Calculated properties

According to GGA-PBE, CsCl-type RhIn (space group Pm-3m) has a calculated band gap of 0.00 eV.
As measured, In0.5Ga0.5N (alloy, wurtzite, P63mc) has a band gap of 1.75 eV (film, 295 K, optical absorption). At the GGA-PBEsol level, GaInN2 (space group P3m1) shows a calculated band gap of 0.31 eV.
At the GGA-PBEsol level, orthorhombic YTaMo₂W₂ intermetallic (space group Imm2, No. 44) shows a calculated band gap of 0.00 eV.
Experimentally, NdVO4 (I41/amd) has an optical gap of 3.72 eV (zircon, single crystal, 298 K, UV-vis absorption). According to HSE06, tetragonal neodymium orthovanadate (space group I4₁/amd, No. 141) (remark: 4f levels left out) has a calculated band gap of 4.52 eV.
At the HSEsol level, tetragonal NaBeP (sodium beryllium phosphide) (space group P4/nmm, No. 129) shows a calculated band gap of 2.16 eV.
At the LAK level, orthorhombic Tl₆SiGeF₁₄ (space group Cmmm, No. 65) (at 1.5 GPa) shows a calculated band gap of 3.93 eV.
At the GGA-PBE level, orthorhombic SrCaRu₂O₆ (strontium calcium ruthenium oxide) (space group Amm2, No. 38) (-3% uniaxial strain along [010], other dimensions held) shows a calculated band gap of 0.00 eV.
At the r²SCAN level, Li2NiGe2 (space group I41/amd) shows a calculated band gap of 0.00 eV.
In experiments on Ba2ZnS3 (Pnma), the band gap is 3.18 eV (powder, optical absorption spectrum). At the HSE06 level, orthorhombic Ba₂ZnS₃ (barium zinc sulfide) (space group Pnma, No. 62) shows a calculated band gap of 2.94 eV.
According to r²SCAN, LiAgF4 (space group Ibam) has a calculated band gap of 1.78 eV.
According to r²SCAN, D019 Fe₃Ge has a calculated band gap of 0.00 eV.
At the HSE06 level, NiSi3P4 (space group I-42m) shows a calculated band gap of 0.91 eV.
At the HSE06 level, tetragonal lutetium oxide bromide (space group P4/nmm, No. 129) shows a calculated band gap of 5.56 eV.
According to HSE06, monoclinic Cu₄NbS₄Cl (space group C2, No. 5) has a calculated band gap of 2.68 eV.
At the HSE06 level, rhombohedral Rb₄CdSb₂ (rubidium cadmium antimonide) (space group R3̄m, No. 166) shows a calculated band gap of 1.31 eV.
According to r²SCAN, hexagonal trirubidium arsenide (space group P6₃/mmc, No. 194) has a calculated band gap of 0.18 eV.
Experiment gives ZnTiO3 (R-3) a band gap of 3.06 eV. According to WC, ilmenite-type zinc metatitanate (space group R3̄, No. 148) has a calculated band gap of 3.05 eV.
At the rSCAN level, YNiSb (space group F-43m) shows a calculated band gap of 0.39 eV.
According to HSE06, rhombohedral CsLuO₂ (cesium lutetium oxide) (space group R32, No. 155) has a calculated band gap of 4.54 eV.
At the r²SCAN level, tetragonal copper(I) tetrathiophosphate (space group I4̄2m, No. 121) shows a calculated band gap of 1.26 eV.
At the DD-RSH-CAM with spin-orbit coupling level, tetragonal KMg₂InCl₆ (potassium magnesium indium chloride) (space group P4/mmm, No. 123) shows a calculated band gap of 6.15 eV.
Measurements on FeSe2 (Pnnm) at ambient pressure find a band gap of 0.9 eV. At the GGA-PBE level, marcasite-type FeSe2 (space group Pnnm) (at 6 GPa) shows a calculated band gap of 0.46 eV.
According to HSE06, rhombohedral Na₄ScO₂F₃ (space group R3̄m, No. 166) has a calculated band gap of 6.07 eV.
According to HSE06, LiBa2CuP2 (space group Pnma) has a calculated band gap of 0.92 eV.
At the r2SCAN+rVV10 level, rhombohedral FeZrI₃Cl₃ (space group R3, No. 146) shows a calculated band gap of 1.10 eV.
According to r2SCAN+U, TiRuO4 (space group P-421m) has a calculated band gap of 0.23 eV.
According to HSE06, rhombohedral TbBiTe₃ (terbium bismuth telluride) (space group R3̄m, No. 166) (remark: 4f levels left out) has a calculated band gap of 0.98 eV.
According to r2SCAN+D3(BJ), hexagonal RbSnAs (rubidium tin arsenide) (space group P6₃mc, No. 186) has a calculated band gap of 0.63 eV.
In the lab, MgAg (Pm-3m) at ambient pressure shows a band gap of 0 eV (metallic, no gap). According to GGA-PBEsol, B2 MgAg (at 5 GPa) has a calculated band gap of 0.00 eV.
According to r²SCAN, MgSr (space group Pm-3m) has a calculated band gap of 0.00 eV.
At the r2SCAN+rVV10 level, monoclinic magnesium chlorite (space group C2/c, No. 15) shows a calculated band gap of 2.67 eV.
When ZnSe (P63mc) is measured, the band gap is 2.8 eV (wurtzite, 300 K, direct). According to r2SCAN+D3(BJ), wurtzite zinc monoselenide has a calculated band gap of 2.03 eV.